Computed values

Within r²SCAN+rVV10, gallium germanium telluride (R-3m, No. 166) is found to have a cell volume per atom of 27.8 Å3/atom.
ordered Mg<sub>0.25</sub>Zn<sub>0.75</sub> (P6<sub>3</sub>/mmc, No. 194) was studied in r2SCAN, where its cell volume per atom equals 16.1 Å3/atom.
Co<sub>3</sub>Ni<sub>4</sub> (I4/mmm, No. 139) (+1.6% strain applied along the [001] axis) was studied in PET-OMat-S (machine-learned potential), where its cell volume per atom equals 10.8 Å3/atom.
aluminum nitride was studied in HISS, where its cell volume per atom equals 10.2 Å3/atom. Experimentally, it has a volume of 10.43 Å³/atom (diffraction).
Within HSE06, Zr<sub>2</sub>MnIr<sub>2</sub>CuAl<sub>2</sub> (P-4m2, No. 115) is found to have a cell volume per atom of 15.2 Å3/atom.
Pd<sub>3</sub>In<sub>7</sub> (Im-3m, No. 229) was studied in r2SCAN, where its cell volume per atom equals 21.4 Å3/atom.
Within Stillinger-Weber (force field), Hg2Zn3Te5 (I-4m2) (-3% biaxial strain in the (001) plane) is found to have a cell volume per atom of 29.6 Å3/atom.
UCu<sub>2</sub>Si<sub>2</sub> (I4/mmm, No. 139) was studied in MACE-MPA-0 (machine-learned potential), where its cell volume per atom equals 15.8 Å3/atom. In experiments on UCu2Si2 (I4/mmm), the volume is 15.75 Å³/atom (diffraction).
C<sub>11</sub>H<sub>10</sub>ClN<sub>3</sub>O (P-1, No. 2) was studied in r²SCAN+rVV10, where its cell volume per atom equals 9.8 Å3/atom.
Li3PuS3 (R-3) was studied in r2SCAN, where its cell volume per atom equals 20.2 Å3/atom.
γ-CuBr (F-43m) was studied in PBEsol, where its cell volume per atom equals 21.8 Å3/atom. Measurements on it find a volume of 23.03 Å³/atom (diffraction).
AlGa<sub>3</sub>P<sub>3</sub>Sb (P3m1, No. 156) was studied in GFN1-xTB (tight binding), where its cell volume per atom equals 23.6 Å3/atom.
Cs2ZnSi (Cmcm) was studied in HSE06, where its cell volume per atom equals 38.9 Å3/atom.
Within PBEsol, VRuNiSi<sub>3</sub> (R3m, No. 160) is found to have a cell volume per atom of 14.1 Å3/atom.
Fe<sub>14</sub>CoAl (Cmmm, No. 65) was studied in r2SCAN, where its cell volume per atom equals 11.7 Å3/atom.
Within r2SCAN, ordered In<sub>2.5</sub>Al<sub>0.5</sub>O<sub>2</sub> (R-3m, No. 166) is found to have a cell volume per atom of 16.1 Å3/atom.
SnCd<sub>3</sub>STe<sub>3</sub> (P3m1, No. 156) (-0.8% (11-20) biaxial strain) was studied in HSE06, where its cell volume per atom equals 33.8 Å3/atom.
Within r2SCAN, CsYZnTe<sub>3</sub> (Cmcm, No. 63) is found to have a cell volume per atom of 36.9 Å3/atom. Measurements on it find a volume of 35.46 Å³/atom (153 K, diffraction).
Within HISS, ordered Sr<sub>1.75</sub>Ca<sub>0.25</sub>P (R3m, No. 160) is found to have a cell volume per atom of 42.2 Å3/atom.
Na<sub>5</sub>AuO<sub>4</sub> (C2/m, No. 12) was studied in r2SCAN, where its cell volume per atom equals 14.5 Å3/atom.
CoFe₂Te₃Tl (P2₁/m) was studied in r2SCAN, where its cell volume per atom equals 23.6 Å3/atom.
Within r²SCAN+U, KNaMnO2 (C2/c) is found to have a cell volume per atom of 17.7 Å3/atom.
KHg<sub>2</sub> (Imma, No. 74) was studied in r2SCAN, where its cell volume per atom equals 31.8 Å3/atom. In experiments on it, the volume is 30.55 Å³/atom (diffraction).
WFeB<sub>2</sub> (Pnma, No. 62) was studied in PET-OMat-S (machine-learned potential), where its cell volume per atom equals 9.2 Å3/atom.